{"formula": "Cu2Ga2Te3S", "sg": "C2, no. 5", "xc": "r2SCAN+rVV10 and r2SCAN", "dimensionless Fröhlich coupling strength for electrons": 0.115, "Eb (electron polaron) [meV]": 3.3, "e⁻ polaron eff. mass [m₀]": 0.11, "Fröhlich coupling constant α for holes": 0.216, "binding energy of the hole polaron [meV]": 6.3, "averaged LO-phonon energy ELO [meV]": 29}
{"formula": "Y2CoAl", "sg": "P4/mmm, no. 123", "xc": "r2SCAN", "average partial charge on yttrium by Bader partitioning [e]": 1.42, "average partial charge on cobalt by Bader partitioning [e]": -1.53, "average partial charge on aluminum by Bader partitioning [e]": -1.31}
{"formula": "Zn2In2Al7P9", "sg": "Imm2, no. 44", "xc": "r2SCAN+rVV10", "magnetic moment [μB/atom]": 0.00}
{"formula": "BaCr2(SeO3)4", "sg": "P-1", "xc": "r2SCAN+U", "Se–O nearest-neighbor distance [Å]": 1.69, "Cr–O nearest-neighbor distance [Å]": 1.97, "Ba–O nearest-neighbor distance [Å]": 2.69}
{"formula": "barium disulfide", "sg": "Pna21, no. 33", "expt.": "BaS2 (C2/c): band gap = 2.72 eV (nanostructure, diffuse reflectance); BaS2 (YbS2 type, C2/c): density = 3.84 g/cm³ (single crystal, X-ray density, X-ray diffraction)", "xc": "HSEsol", "computed minimum direct energy gap [eV]": 3.35, "bandgap calculated with spin–orbit coupling (SOC) [eV]": 3.20, "density ρ [g/cm^3]": 3.85, "E_hull (compound itself excluded from the hull) [meV atom⁻¹]": 19}
{"formula": "MnCrWO6", "sg": "P-1", "xc": "HSE06", "size of the largest magnetic moment inside any manganese atomic sphere [μB]": 3.45, "size of the largest magnetic moment inside any chromium atomic sphere [μB]": 2.38}
{"formula": "LuNiGe2", "sg": "Cmcm, no. 63", "xc": "r2SCAN", "electrical resistivity along the a axis at 300 K [uOhm cm]": 21, "ρb(300 K) [uOhm cm]": 47, "ρ (I ∥ c) at 300 K [uOhm cm]": 22}
{"formula": "ordered Hg0.5Cd0.5Te", "sg": "Pmn21, no. 31", "case": "n-type conduction", "xc": "HSE06 + spin-orbit coupling", "Seebeck coefficient (1e+18 cm⁻³ doping, 900 K) [μV/K]": -235, "Seebeck coefficient (1e+19 cm⁻³ doping, 900 K) [μV/K]": -122}
{"formula": "Mg2Rh4Pt2B", "sg": "I4/mmm, no. 139", "xc": "r2SCAN", "L* (CIELAB colour)": 82, "a* coordinate in CIELAB color space": 1, "CIE b*": 1, "chroma C*": 1}
{"formula": "lithium potassium sulphate", "sg": "F-43m, no. 216", "expt.": "KLiSO4 (hexagonal, P63): refractive index = 1.4717 (at 589 nm, along c)", "xc": "HSE06+BSE", "binding energy Eb of the lowest-energy direct exciton [eV]": 1.487, "BSE refractive index at 589 nm": 1.529}
{"formula": "HfWSi", "sg": "P-62m, no. 189", "xc": "r2SCAN", "density ρ [g/cm^3]": 13.19, "E_hull (compound itself excluded from the hull) [meV atom⁻¹]": 118, "cohesive energy per atom [eV atom⁻¹]": 6.87, "density of states at the Fermi level [per eV per atom]": 0.99}
{"formula": "magnesium metasilicate", "sg": "R32, no. 155", "case": "pressurized to 2 GPa", "expt.": "MgSiO3 (enstatite, Pbca) at ambient pressure: band gap = 8.8 eV (300 K, normal-incidence specular reflectance)", "xc": "GW (G0W0 from r2SCAN)", "computed E_gap [eV]": 8.44}
{"formula": "Ta2SnO6", "sg": "C2/m, no. 12", "case": "(010) face, film thickness 3.8 Å", "xc": "r2SCAN", "surface electron affinity χ [eV]": 3.68}
{"formula": "CuAsS2", "sg": "Pnma, no. 62", "xc": "r2SCAN+rVV10", "elastic shear modulus [GPa]": 30.8, "elastic modulus [GPa]": 75.5, "Poisson's ratio": 0.23, "density ρ [g/cm^3]": 4.45, "hydrostatic bulk modulus [GPa]": 44.0, "Ranganathan–Ostoja-Starzewski anisotropy index": 0.57}
{"formula": "Ni3Ag", "sg": "Pm-3m, no. 221", "xc": "SCAN", "spin polarization P close to the Fermi level [%]": -72.11, "maximum local spin moment [μB]": 0.727}
{"formula": "Ag2Au9Al4", "sg": "P-3m1, no. 164", "xc": "r2SCAN", "average imaginary part of the interband relative permittivity (800–2500 nm)": 49}
{"formula": "a-Si-C-O (26 at.% C and 10 at.% O, balance Si, density 2.358 g/cm³)", "xc": "r2SCAN+rVV10", "remark": "a learned potential made the glass", "harmonic cV at 500 K [J/(g K)]": 0.937, "harmonic cV at 600 K [J/(g K)]": 0.980}
{"formula": "a-Si4N2O5", "case": "native N interstitial (N(i))", "xc": "HSE06", "remark": "this method missed its lab check in oxides; a learned potential made the glass; HSE06 spreads holes too much in silica", "σ[ε_vert(+1→0) − E_VBM] over sites [eV]": 0.39, "σ[ε_vert(0→-1) − E_VBM] over sites [eV]": 0.64, "σ[ε_vert(-1→0) − E_VBM] over sites [eV]": 0.58}
{"formula": "NaCaNi2Ti8N12", "sg": "C2/m", "case": "double counting: fixed, bands: pbesol, kelvin: 600", "xc": "PBEsol+DMFT at 600 K with a fixed double counting", "magnetic-ion character at the poorer band edge in DMFT, set to 0 if gapless or if a wide band determines the gap [%]": 0.00}
{"formula": "niobium(V) oxychloride", "sg": "P-421m, no. 113", "xc": "r2SCAN and r2SCAN+rVV10", "no": 1.933, "refractive index for light polarized along the c axis": 2.020}
{"formula": "Al2Si2O7", "sg": "C2/c, no. 15", "case": "substitutional Cl impurity at the O site (ClO), 8f site at (0.21, 0.42, 0.11), most favorable growth conditions for the defect", "xc": "r2SCAN with HSE06 band edges", "formation energy (charge +1, Fermi level at VBM) [eV]": -2.59, "formation energy (charge 0, Fermi level at VBM) [eV]": 3.52, "formation energy (charge -1, Fermi level at VBM) [eV]": 8.47}
{"formula": "Ag2CO2Br2", "sg": "C2/m, no. 12", "xc": "r2SCAN+rVV10", "electron effective mass at 2° from the normal to the ab plane [m₀]": 0.68, "effective mass of electrons in the plane perpendicular to that direction [m₀]": 0.44}
{"formula": "TiPt2Zn", "sg": "I4/mmm, no. 139", "xc": "r2SCAN", "ε1 at 633 nm": 16, "optical dielectric constant (imaginary part, 633 nm)": 29}
{"formula": "Ti2PdC", "sg": "R-3m", "xc": "r2SCAN", "reflectance at 450 nm [%]": 45, "reflectance at 550 nm [%]": 44, "reflectance at 633 nm [%]": 43, "reflectance at 650 nm [%]": 43}